Simulation summary

r2SCAN+U run on K4CuZn3F12 in I4/mmm finished: volume = 13.2 Å³ per atom
PET-MAD-S 1.6 (machine-learned potential) run on V3B4 in Immm finished: volume = 8.4 Å³ per atom [lab value: volume = 8.62 Å³/atom (295 K, diffraction)]
r2SCAN run on NbRhCo4 in F-43m finished: volume = 12.4 Å³ per atom
LDA run on FeAs2 in I4/mcm finished: volume = 13.7 Å³ per atom [lab value: FeAs2 (Pnnm): volume = 15.24 Å³/atom (diffraction)]
rVV10 run on YGaI2Cl2 in P-1, biaxial ε_∥ = -1%, (001) plane finished: volume = 34.8 Å³ per atom
HISS run on ScLaPt2Al2 in P-3m1, under an applied pressure of 12 GPa finished: volume = 18.3 Å³ per atom
r2SCAN run on NaLiCuP in Pmn21 finished: volume = 19.4 Å³ per atom
r2SCAN run on Ba8In6O17 in C2/m finished: volume = 17.7 Å³ per atom